Q: What does r2SCAN give for Ag3Au (Pmmn)?
A: The resistivity times mean free path along worst axis is 10.2 ×10⁻¹⁶ Ω m².

Task: estimate the r2SCAN result for MgPd9Te2 (P4/mmm).
Answer: interband ε2 (3 eV) 12 and interband ε2 (5 eV) 5.8

Q: What does r2SCAN give for Al2Au3Hf2Ni (P3m1, trigonal)?
A: The colour CIELAB (L*) is 73, the colour CIELAB (a*) is -2, the colour CIELAB (b*) is -1 and the colour CIELAB (C*) is 2.

Q: What does HSE06 give for Al4InN2P3 (Cm, monoclinic)?
A: The computed band gap is 0.52 eV.

Q: What does r2SCAN give for Fe2P2U (I4/mmm, tetragonal)?
A: The permittivity at 633 nm (ε1) is 1.6 and the permittivity at 633 nm (ε2) is 20.

Q: What does r2SCAN+rVV10 give for Au2BaBi2 (P21/m, monoclinic)?
A: The shear modulus is 19.1 GPa, the Young's modulus is 52.0 GPa, the Poisson ratio is 0.36, the density is 11.1 g/cm³, the hydrostatic bulk modulus is 63.9 GPa and the universal anisotropy index is 0.60.

Q: What does r2SCAN give for Na4AlSbO6 (C2)?
A: The mean electron effective mass is 0.42 electron masses.

Q: What does r2SCAN give for SrYb2(PO4)2·2H2O (C2/m, monoclinic)?
A: The mean Bader basin volume (Sr) is 18.2 Å³, the mean Bader basin volume (Yb) is 14.6 Å³, the mean Bader basin volume (H) is 1.8 Å³, the mean Bader basin volume (P) is 2.9 Å³ and the mean Bader basin volume (O) is 15.6 Å³.

Task: estimate the r2SCAN result for PdSnSr (P21/c, monoclinic).
Answer: formation energy -0.81 eV per atom

Q: What does r2SCAN give for α'-strontium orthosilicate (Pnma, orthorhombic)?
A: The mean Bader charge (Sr) is 1.64 e, the mean Bader charge (Si) is 3.29 e and the mean Bader charge (O) is -1.64 e.

Q: What does r2SCAN+D3(BJ) give for AlBaCu2 (R3m, rhombohedral)?
A: The formation energy is -0.11 eV per atom.

Experimentally, CO2 (solid, Pa-3) at ambient pressure has a refractive index of 1.41 (at 589 nm).
Task: estimate the G0W0+BSE result for CO2 (Pbcn) (at 4.5 GPa).
Answer: binding energy of the lowest direct exciton 3.912 eV and refractive index at 589 nm with excitons 1.536

Q: What does HSE06 + SOC give for holes in β-AlCaF6Na (remark: The holes are so heavy that they may hop rather than move in bands, which the calculation assumes)?
A: The Seebeck coefficient at 900 K (doping 1e+18 per cm³) is 946 μV/K, the Seebeck coefficient at 900 K (doping 1e+19 per cm³) is 747 μV/K, the Seebeck coefficient at 900 K (doping 1e+20 per cm³) is 549 μV/K and the Seebeck coefficient at 900 K (doping 1e+21 per cm³) is 352 μV/K.

Q: What does r2SCAN give for CCo2La2Si2 (C2/m, monoclinic) (remark: metallic, and in good metals electrons carry most of the heat)?
A: The bulk over shear modulus is 1.73, the longitudinal sound speed is 5.17 km/s, the transverse sound speed is 2.96 km/s, the mean sound speed is 3.29 km/s, the Debye temperature is 375 K and the minimum lattice thermal conductivity is 0.91 W/(m K).

Task: estimate the r2SCAN and HSE06 result for SrGd2Al2O7 (I4/mmm).
Answer: highest polar longitudinal frequency 786 cm-1

Task: estimate the r2SCAN result for TaZn (P4/mmm, tetragonal).
Answer: colour CIELAB (L*) 76, colour CIELAB (a*) 1, colour CIELAB (b*) 5 and colour CIELAB (C*) 5

Task: estimate the r2SCAN result for tungsten dinitride (WN2) (Fd-3m, cubic).
Answer: electron Frohlich coupling 0.354, electron polaron binding 47 meV, electron polaron mass 0.24 m_e and mean longitudinal polar phonon 133 meV

Q: What does r2SCAN+rVV10 give for the cubic SiC2N4(111)/cubic ZrO2(111) interface?
A: The shortest distance across is 1.62 Å.

Task: estimate the r2SCAN+U result for F6FeNb (P-1, triclinic).
Answer: Curie temperature 52 K, mean field temperature 80 K, Curie Weiss temperature -41 K, magnon bandwidth 43 meV, spin wave stiffness 56 meV Å² and exchange stiffness 0.58 pJ/m

Q: What does HSE06 give for Ba2O7SrTi2 (I4mm, tetragonal)?
A: The computed band gap is 3.40 eV.

Q: What does HSE06 give for interstitial Li in amorphous Al2SiO5 (mean over sites) (remark: this method failed its lab check; a learned potential made the glass; HSE06 spreads holes too much in silica; the carrier often lies away from the defect)?
A: The transition level above valence band (+1/0) is 5.43 eV and the transition level below conduction band (+1/0) is 0.31 eV.

Experimentally, MgSiN2 (Pna21) has a bulk modulus of 184 GPa (powder).
Task: estimate the r2SCAN result for orthorhombic MgSiN2 (Pna21).
Answer: bulk modulus 186 GPa

Task: estimate the HSE06 + SOC result for electrons in lanthanum fluoride (LaF3) (Pmmn, orthorhombic).
Answer: Seebeck coefficient at 300 K (doping 1e+18 per cm³) -600 μV/K, Seebeck coefficient at 300 K (doping 1e+19 per cm³) -402 μV/K, Seebeck coefficient at 300 K (doping 1e+20 per cm³) -213 μV/K and Seebeck coefficient at 300 K (doping 1e+21 per cm³) -83 μV/K

Q: What does an optimally tuned hybrid (PBE-based) give for CuNa2P (Cmcm, orthorhombic)?
A: The tuned share of exact exchange at short range is 25.4 % and the spread of the Wannier function that it's tuned on is 3.16 Å².